Calculated properties

At the r²SCAN+rVV10 level, KIn4I5 (I4/m) shows an energy separation between the two highest valence bands of 0.31 eV.
At the DFT (r2SCAN) level, PdPt3As (Cmcm) shows a number of 4p electrons per arsenic atom in filled states of 3.3 and a barycentre of the filled part of the As 4p band referenced to the Fermi energy of -5.92 eV.
According to r²SCAN with HSE06 band edges, V3Bi on a HfO2 substrate (remark: a learned potential made the glass; doubtful) has a Schottky barrier to the valence band of 3.96 eV.
According to PET-OMAD-S (machine-learned potential), GeSiC (#44) (uniaxial strain ε = -3% along [100]) has a lowest q = 0 optical phonon frequency ν_opt (minus sign if imaginary) of 157.2 cm-1.
At the r²SCAN+rVV10 level, 211 MAX phase vanadium aluminum carbide shows a compression modulus of 189 GPa. Experiment gives it a bulk modulus of 201 GPa (powder, synchrotron X-ray diffraction in diamond-anvil cell).
At the r²SCAN+rVV10 level, Zn4TeSe3 (#215) shows a distance to the convex hull of 20 meV/atom, a cohesive energy of the solid of 2.90 eV atom⁻¹, a ρ of 5.46 g/cm3 and a formation energy E_f calculated with spin–orbit coupling (SOC) of -0.732 eV atom⁻¹.
At the r²SCAN with HSE06's shift level, a-Ge12Sb51Se37 (remark: a learned potential made the glass) shows a refractive index at a wavelength of 1550 nm of 4.565.
According to DFT (r2SCAN), SrEuAg2S2F2 (P4mm) has a magnetic moment per atom of 0.87 μ_B/atom.
According to DFT (r2SCAN), normal spinel Mg2SnO4 (Fd-3m) has a compression modulus of 158 GPa.
According to DD-RSH-CAM, Te on Ga's site in GaAlTe3 (Cc) (remark: further charges may be stable) has a (−/2−) CTL above the VBM of 1.40 eV, a (−/2−) CTL below the CBM of 0.20 eV, a (2−/3−) CTL above the VBM of 1.49 eV and a (2−/3−) CTL below the CBM of 0.11 eV.
At the hybrid DFT (HSE06) level, the (110) face of Ru4RhAl5 (#83) (9.4 Å thick film) shows a calculated band gap Eg of 0.00 eV.
At the DFT (PBEsol) level, the (110) face of ZrTiNbN3 (#107) (6.6 Å thick film) shows an E_vac − EF of 2.66 eV.
At the DFT (r2SCAN) level, PrZn3 (#62) shows an ε″ (interband, 3 eV) of 16 and an ε″ (interband, 5 eV) of 6.7.
According to hybrid DFT (HSE06), V3MoO6 (#146) has a calculated band gap Eg of 1.75 eV.
At the rVV10 level, an isolated sheet of zirconium disulfide (#166) (4L) shows an energy of cleavage of 0.37 J/m^2.
According to DFT (r2SCAN), Fe5CuAl6 (#65) has a Cu local moment of 0.05 μ_B.
At the r²SCAN+rVV10 level, Fm-3m TiN(100) on P63mc CdS(10-10) shows a shortest nearest-neighbor distance across the interface of 2.47 angstrom and an interfacial dipole shift of -1.78 eV.
At the DFT (PBEsol) level, the point defect Zr_Ba in BaAg2In2 (#67) (1 of 6 replaced) (remark: doubtful: the cell's symmetry or starting geometry may have kept it from a lower structure) shows a substitution energy E_sub of 2.31 eV.
According to DFT (r2SCAN), YCoRh (#74) has a shortest Co–Co distance of 2.47 angstrom, a minimum cobalt–rhodium bond distance d_min of 2.61 angstrom and a minimum yttrium–cobalt bond distance d_min of 2.94 angstrom.
According to DFT (r2SCAN), V2Rh5Ir (#38) has an ε″ (interband, 3 eV) of 29 and an ε″ (interband, 5 eV) of 8.0.
According to PBE0, Nb3Se5Cl7 (#11) (after r2SCAN+rVV10 structural relaxation) (remark: it relaxed far from the starting structure) has a calculated minimum direct energy gap of 2.76 eV. In the lab, it shows a band gap of 1.49 eV (monoclinic, 300 K).
According to DFT (r2SCAN), Mg2NiAu (P4/mmm) has a real part of the dielectric function at 633 nm of -3.9 and an imaginary part of the dielectric constant at a wavelength of 633 nm of 17.
According to r²SCAN+rVV10, amorphous Si57K30P13 oxide (remark: a learned potential made the glass) has a mass density of 2.35 g/cm3.
At the r²SCAN with spin–orbit coupling level, C13H14BrNO3S (#2) shows an energy separation of the spin-split valence bands of 0.00 meV, a valence-band spin-splitting strength αv of 0.00 eV Å, a SOC-induced conduction-band spin splitting of 0.00 meV and a conduction-band spin-splitting constant α of 0.00 eV Å.